Formula  Symmetry  System  Method  Remark  Result  lab value
Cs2K2HfSe4  C222, no. 21  -  DFT (PBEsol)  -  mean electronic relative permittivity 2.982; long-wavelength refractive index (mean over directions) 1.727  -
MgAg8Al2  C2/m, no. 12  -  r2SCAN meta-GGA  -  elastic constant (C44) 55.5 GPa; elastic constant (C55) 18.1 GPa; elastic constant (C66) 55.9 GPa; elastic constant (C15) -15.5 GPa; elastic constant (C25) 2.2 GPa; elastic constant (C35) 10.5 GPa  -
K3Ca2WO6  C2/m, no. 12  -  r²SCAN+U  -  energy above hull 51 meV/atom; density 4.44 g/cm³  -
FeRuN4  P21212, no. 18  -  PET-OMat-S (machine-learned potential)  -  energy of formation 0.20 eV per atom  -
Cs2KFe(CN)6  P21/c, no. 14  -  r2SCAN meta-GGA  -  quadrupole coupling size (K) 0.648 MHz; highest NQR line (K) 0.329 MHz; field gradient Vzz (Fe) 12.2 ×10²¹ V/m²; field gradient's asymmetry (Fe) 0.12  -
Be4AlO4N  R-3m  -  r²SCANh  -  volume 7.2 Å³ per atom  -
Sc3IrCu  Cmcm, no. 63  -  r2SCAN meta-GGA  -  volume 18.7 Å³ per atom  -
VMo2C2  R-3m, no. 166  -  HISS  -  theoretical band gap 0.00 eV  -
κ-AlF3  -  -  r2SCAN meta-GGA  -  mean Bader charge (Al) 2.66 e; mean Bader charge (F) -0.89 e  -
Ba2HgAs2  Cmc21  -2.4% biaxial strain in the (001) plane  M08-SO  -  theoretical band gap 1.79 eV  -
GaSe0.104S0.896  P63/mmc, no. 194  random solid solution  HSE06 hybrid DFT  -  theoretical band gap with spin-orbit coupling 2.29 eV; theoretical least direct gap 2.67 eV; theoretical gap bowing -0.05 eV  -
Ba2BiNbO6  C2/m, no. 12  substitutional Zn impurity at the Bi site, 1 in 4  HSE06 hybrid DFT  -  theoretical widest gap near the Fermi level 2.873 eV; theoretical gap between filled and empty levels 0.000 eV  Ba2BiNbO6 (double perovskite, R-3): band gap = 2.8 eV (film, 300 K, UV-vis-NIR absorption)
hexagonal LaBr3  P63/m  on the r2SCAN+rVV10 structure  r²SCANh  -  theoretical band gap 4.57 eV  band gap = 5.9 eV
AcBr3  P63/m, no. 176  -  r²SCAN+rVV10  -  isochoric specific heat at 298 K 0.209 J/(g K)  -
InGa2PBi2  I-4m2  -  r2SCAN meta-GGA  without LO-TO splitting  top optical phonon 290 cm⁻¹  -
SrCuP  P63/mmc, no. 194  -  r2SCAN meta-GGA  -  net moment 0.00 μB per atom  -
MnFeP4O12  C2/c, no. 15  -  r²SCAN+U  -  energy above hull 0.0 meV/atom; density 3.18 g/cm³  -
Mn2O3  C2/c  -  a test of r²SCAN+U's magnetic order (no splitting calculated)  -  mean altermagnetic splitting in HSE06 0.000 eV  -
Nb2Mn3Si  R-3m, no. 166  -  r2SCAN meta-GGA  -  lowest optical phonon at the zone centre (negative if imaginary) 151.1 cm⁻¹  -
AuOCl  R-3, no. 148  -  r²SCAN shifted to the HSE06 gap  -  refractive index at long wavelengths 2.34; electronic permittivity 5.49; refractive index at 589 nm 2.56; birefringence at long wavelengths 0.204; birefringence at 589 nm 0.267; onset of direct absorption at 1 per μm 2.50 eV  -
carlfriesite (CaTe3O8)  -  H interstitial, in the growth that favours it most  r²SCAN with HSE06 band edges  further charges may be stable  formation energy with Fermi level in mid gap 0.37 eV  -
MgHgZn2Te4  Aem2, no. 39  -  PBE0  -  theoretical band gap 2.31 eV  -
SrNb2O6  C2/m, no. 12  -  r2SCAN meta-GGA  -  vibrational free energy (50 K) 67 meV/atom; vibrational free energy (100 K) 65 meV/atom; vibrational free energy (200 K) 55 meV/atom; vibrational free energy (298 K) 37 meV/atom; vibrational free energy (600 K) -53 meV/atom; vibrational free energy (1000 K) -227 meV/atom  -
Na5Sm4Si4O16F  I-4, no. 82  -  r2SCAN meta-GGA  4f levels left out  energy above hull 0.0 meV/atom; density 4.85 g/cm³  -